DFT results

Cs2SnI6 in Fm-3m, (331) surface, ending in CsI3 over Sn, from the bulk band edges / hybrid DFT (HSE06) / VBM depth below vacuum 6.06 eV [experiment: Cs2SnI6 (Fm-3m): surface ionisation energy 5.94 eV (powder, 300 K, UPS)]
AgP2 in P21/c, (100) surface, ending in Ag over P, from the bulk band edges / hybrid DFT (HSE06) / VBM depth below vacuum 4.03 eV
AgCoPtO4 in Imma, (110) surface, ending in half a plane of Ag over O, from the bulk band edges / r²SCAN+U / VBM depth below vacuum 5.46 eV
SrAu2O4(101) surface in No. 88, outermost layer half a plane of Au, subsurface Sr, from the bulk band edges / DFT (r2SCAN) / VBM depth below vacuum 5.30 eV
Ca4Ru2O9(001) surface in No. 14, outermost layer O, subsurface O and O, from the bulk band edges / DFT (r2SCAN) / VBM depth below vacuum 5.50 eV
Zn(OH)2·H2O(010) surface in No. 9 / DFT (r2SCAN) / VBM depth below vacuum 6.32 eV
CdZn2O3(33-1) surface in No. 9, outermost layer O, subsurface CdZn2O, from the bulk band edges / hybrid DFT (HSE06) / VBM depth below vacuum 6.77 eV
BaAl2Se4 in Cccm, (010) surface, ending in half a plane of Ba over Se, from the bulk band edges / r²SCAN+rVV10 / VBM depth below vacuum 4.37 eV
Mg2Si2AsP3 in C2, (100) surface, ending in half a plane of AsP over MgSi, from the bulk band edges / hybrid DFT (HSE06) / VBM depth below vacuum 6.05 eV
Rb2CrCl4(100) surface in No. 139, 9.9 Å thick film / hybrid DFT (HSE06) / VBM depth below vacuum 3.61 eV
Li4Ba3As4(110) surface in No. 71 / r²SCAN+rVV10 / VBM depth below vacuum 2.52 eV
YCuS2(011) surface in No. 19, outermost layer Cu, subsurface S, from the bulk band edges / hybrid DFT (HSE06) / VBM depth below vacuum 6.04 eV
Si2BAs(001) surface in No. 122, outermost layer BAs, subsurface 2 Si, from the bulk band edges / DFT (r2SCAN) / VBM depth below vacuum 5.12 eV
Ca2Zr7O16(01-12) surface in No. 148, outermost layer O, subsurface O and Zr, from the bulk band edges / DFT (r2SCAN) / VBM depth below vacuum 6.25 eV
Gd2Si2O7(001) surface in No. 14, outermost layer O, subsurface O and GdO2, from the bulk band edges / DFT (r2SCAN) / VBM depth below vacuum 6.83 eV
Sr2Bi2Se5(100) surface in No. 62 / r²SCAN+rVV10 / VBM depth below vacuum 5.62 eV
SrZrSe3(101) surface in No. 62, outermost layer Se, subsurface Sr, from the bulk band edges / hybrid DFT (HSE06) / VBM depth below vacuum 5.50 eV
NaVSi2O6(110) surface in No. 15, outermost layer O, subsurface VO, from the bulk band edges / r²SCAN+U / VBM depth below vacuum 5.71 eV
Ca3GeO in Pnma, (001) surface / DFT (r2SCAN) / VBM depth below vacuum 1.94 eV
CuBiO3, film, in (001) orientation,, ~13 Å thick, indexed on the ordered crystal's axes / DFT-PBEsol / VBM depth below vacuum 5.38 eV
Rb2HgZn2GeTe6(001) surface in No. 15 / r²SCAN+rVV10 / VBM depth below vacuum 4.11 eV
Ag2MgSiTe4(001) surface in No. 121, outermost layer half a plane of Ag, subsurface 2 Te, from the bulk band edges / hybrid DFT (HSE06) / VBM depth below vacuum 5.11 eV
ScRhO3 in P21/c, (10-1) surface, ending in half a plane of O over Sc, from the bulk band edges / DFT (r2SCAN) / VBM depth below vacuum 4.85 eV
Cu3GaAl2Se6(001) surface in No. 5, outermost layer CuGaSe2, subsurface CuAlSe2 and CuAlSe2, from the bulk band edges / DFT (r2SCAN) / VBM depth below vacuum 5.15 eV
InGa3P3Sb(11-20) surface in No. 156, 8.1 Å thick film / hybrid DFT (HSE06) / VBM depth below vacuum 5.38 eV
Sb4Se3Te3 in No. 8, freestanding sheet, number of layers: 2 / rev-vdW-DF2 (remark: doubtful) / VBM depth below vacuum 5.28 eV
NdHO in P4/nmm, (111) surface, ending in Nd over Nd2H4O4, from the bulk band edges / hybrid DFT (HSE06) (remark: 4f levels left out) / VBM depth below vacuum 4.45 eV
Ba4Nb2O9 in P63/m, (10-14) surface, ending in 3 O over NbO2, from the bulk band edges / DFT (r2SCAN) / VBM depth below vacuum 5.16 eV